Calculated properties

Compound, Symmetry, experimental value, Method, Remark, Result
NbAs2, C2/m, "a = 9.356, b = 3.383, c = 7.797 Å (powder X-ray diffraction, on the paper's own axes), density 7.41 g/cm³ (monoclinic)", r²SCAN, -, lattice constant a 9.375 Å; cell length b 3.416 Å; cell parameter along the c axis 7.841 Å; density 7.376 g/cm3; ⟨dNN⟩ 2.610 Å; β (conventional cell) 119.5 °
Na2SO3, P-3, "a = 5.451, c = 6.152 Å (hexagonal)", HSE, -, lattice constant a 5.472 Å; cell parameter along the c axis 6.150 Å
Ba2ZnO3, C2/c, "a = 5.833, b = 11.376, c = 12.585 Å (cell quoted from Z. Anorg. Allg. Chem. 612, on the paper's own axes)", r²SCAN, -, lattice constant a 5.850 Å; cell length b 11.37 Å; cell parameter along the c axis 12.58 Å; β (conventional cell) 93.30 °
AlBr3, P21/c, -, revTPSS, it relaxed far from the starting structure, lattice constant a 7.683 Å; cell length b 10.629 Å; cell parameter along the c axis 10.394 Å; unit cell parameter beta 95.03 °